{"formula": "C11H13CuNO6", "sg": "P21", "xc": "r2SCAN+rVV10", "N local moment [μ_B]": 0.04, "Cu local moment [μ_B]": 0.68}
{"formula": "AlTiSc2", "sg": "P4/mmm", "xc": "r2SCAN meta-GGA", "Sc local moment [μ_B]": 0.32, "Ti local moment [μ_B]": 1.35, "Al local moment [μ_B]": -0.08}
{"formula": "CoPd", "sg": "R-3m", "xc": "r2SCAN meta-GGA", "Co local moment [μ_B]": 2.15, "Pd local moment [μ_B]": 0.26, "experiment": "CoPd (alloy, Fm-3m): ordered moment 2 μB (for Co, neutron diffuse scattering), ordered moment 0.35 μB (for Pd, neutron diffuse scattering)"}
{"formula": "GdRb3Br6", "sg": "C2", "xc": "r2SCAN+rVV10", "Gd local moment [μ_B]": 6.97}
{"formula": "AlVTi2", "sg": "Fm-3m", "xc": "r2SCAN meta-GGA", "Ti local moment [μ_B]": -0.18, "V local moment [μ_B]": 1.95, "Al local moment [μ_B]": -0.07}
{"formula": "CrRb2BrCl3", "sg": "Aea2", "xc": "r2SCAN+U+rVV10", "Cr local moment [μ_B]": 3.47}
{"formula": "NbNaCsCl6", "sg": "P-31c", "xc": "r2SCAN+rVV10", "Nb local moment [μ_B]": 0.64}
{"formula": "Ag7CoF12", "sg": "P-1", "xc": "r2SCAN+U", "Co local moment [μ_B]": 3.07}
{"formula": "Cr2V2OF6", "sg": "Fd-3m", "xc": "r2SCAN+U", "Cr local moment [μ_B]": 3.40, "O local moment [μ_B]": -0.09, "F local moment [μ_B]": 0.02}
{"formula": "ZnFe3Mn2", "sg": "P4/mmm", "xc": "r2SCAN meta-GGA", "Zn local moment [μ_B]": -0.09}
{"formula": "Mg14CoCrO16", "sg": "Pmmm", "xc": "r2SCAN+U", "Co local moment [μ_B]": 2.10, "Cr local moment [μ_B]": 2.73}
{"formula": "IrZr3Sc3Te2", "sg": "P-62m", "xc": "r2SCAN meta-GGA", "Sc local moment [μ_B]": 0.07, "Zr local moment [μ_B]": 0.04, "Ir local moment [μ_B]": 0.04}